Simulation summary

## Pt in Fm-3m
PBEsol results
average linear CTE at room temperature: 8.160 ×10⁻⁶ K⁻¹
Grüneisen constant γ at room temperature: 2.557
constant-pressure heat capacity at room temperature: 25.76 J/(mol K)
S at 298.15 K: 40.63 J/(mol K)
lab value: linear thermal expansion coefficient 9 10⁻⁶/K (at STP), Grüneisen parameter 2.54 (derived from expansion, compressibility and heat capacity), heat capacity 26.1 J/(mol K), standard entropy 9.95 cal/(mol K) (Ag type (fcc), 298 K)

## Lu₃Pd₃Bi₂As in #189
a learned potential, quasi-harmonic to first order, at constant pressure, on a structure that the potential relaxed and DFT didn't results
constant-pressure heat capacity at room temperature from a machine-learning potential: 228.6 J/(mol K)

## ZB InAs
PBEsol results
average linear CTE at room temperature: 5.090 ×10⁻⁶ K⁻¹
Grüneisen constant γ at room temperature: 0.607
constant-pressure heat capacity at room temperature: 47.70 J/(mol K)
S at 298.15 K: 78.32 J/(mol K)
lab value: linear thermal expansion coefficient 4.52 10⁻⁶/K (zincblende, 300 K), Grüneisen parameter 0.54 (298 K), heat capacity 47.8 J/(mol K) (300 K), standard entropy 75.7 J/(mol K) (single crystal, 298 K)

## Si3GeO8 in Immm
PBEsol results
average linear CTE at room temperature: 4.754 ×10⁻⁶ K⁻¹
Grüneisen constant γ at room temperature: 1.267
constant-pressure heat capacity at room temperature: 180.8 J/(mol K)
S at 298.15 K: 117.28 J/(mol K)

## hematite (Fe₂O₃)
harmonic phonons (r²SCAN, with PBE+U's Born charges) results
upper-to-lower edge frequency ratio of the lowest phonon band gap (r2SCAN, 1 if no gap): 1
highest r2SCAN phonon frequency: 640 cm^-1
lowest Γ-point optical phonon frequency (r2SCAN, negative if imaginary): 168 cm^-1
r2SCAN harmonic phonon heat capacity at 298 K: 96.5 J/(mol K)
lab value: heat capacity 103.8 J/(mol K) (α, hematite, 298.15 K)

## Be3P2 in P42/nmc
a learned potential, harmonic, on a structure that the potential relaxed and DFT didn't results
upper-to-lower edge frequency ratio of the lowest phonon band gap (machine-learning potential, 1 if no gap): 1.03
zero-point energy from a machine-learned potential: 70.7 meV atom⁻¹
vibrational entropy at 298 K by a learned potential: 80.5 J/(mol K)

## Ni₃MnO₄ in #65
r²SCAN+U, quasi-harmonic to first order, at constant pressure, with the electrons' part, if any results
C_p(300 K) from r2SCAN+U: 167.2 J/(mol K)

## Mo₃Ni in #221
PBEsol results
lowest optical phonon frequency at Γ (imaginary shown as negative): 191.2 cm^-1
average linear CTE at room temperature: 7.484 ×10⁻⁶ K⁻¹
Grüneisen constant γ at room temperature: 2.086
constant-pressure heat capacity at room temperature: 97.32 J/(mol K)
S at 298.15 K: 128.40 J/(mol K)